Computed values

Compound  Symmetry  Case  experimental value  Method  Remark  Result
2H-CuAlO2  -  -  volume 9.99 Å³/atom (diffraction)  HSE06  -  volume per atom 10.0 Å³/atom
CuGa3As2Se2  P-4m2, #115  -  -  HSE06  -  heat of formation -0.53 eV per atom
Cs2CoS2  Ibam, #72  -  -  r²SCAN  -  mass density 4.07 g/cm3; formation energy ΔEcp relative to the most competing phases -44 meV per atom; crystal binding energy relative to isolated atoms 3.45 eV per atom
AlWO4  C2/m, #12  -  -  r2SCAN+rVV10  -  formation energy ΔEcp relative to the most competing phases -28 meV per atom
HgReCl6  P312, #149  -  -  r2SCAN+rVV10  -  largest atomic magnetic moment 1.75 μ_B; net magnetization 0.00 T; energy of the lowest non-ferromagnetic order relative to the ferromagnetic state -43 meV per magnetic atom
GeSi2C3  P3m1, #156  -  -  rVV10  doubtful: it includes the strain energy of another functional's geometry  heat of formation 0.01 eV per atom
AuCu3-type YIn3  Pm-3m  on the lattice of YSn3  -  r²SCAN  -  electron-phonon coupling constant λ 0.593; electronic mean free path at T = 300 K 8.219 nm
Na5Nb2Se8I5  P1, #1  -  -  r2SCAN+rVV10  -  total magnetic moment per atom 0.00 μB per atom
ferroelectric NaNO2  -  -  -  LDA  -  conduction-band effective mass 2.58 mₑ
ZrTaSi  Ima2, #46  -  -  GGA-PBE  -  calculated band gap 0.00 eV
LaLu5Pd4  P4/mmm, #123  -  -  r²SCAN  -  volume per atom 22.6 Å³/atom
stishovite (SiO2)  -  -  Debye temperature 1152 K (stishovite, 298 K)  GGA-PBEsol  -  Debye temperature ΘD from the average sound velocity 1165 K
Mg2ZnIn  Fm-3m  -  -  r²SCAN  -  total magnetic moment per atom 0.00 μB per atom
B2 RuAl  Pm-3m, #221  (001)-plane biaxial strain: +2.4%  unstrained RuAl (Pm-3m): volume 13.39 Å³/atom (diffraction)  r²SCAN  -  volume per atom 13.6 Å³/atom
VTiC  R3m, #160  -  -  PET-MAD-S 1.6 (machine-learned potential)  -  G_VRH 49.88 GPa; E_Hill 135.9 GPa; c11 332.2 GPa; c12 86.41 GPa; c13 93.86 GPa; c33 273.6 GPa
NbRuRhAl  P4mm  -  -  PET-OMat-S (machine-learned potential)  -  bulk modulus B0 206 GPa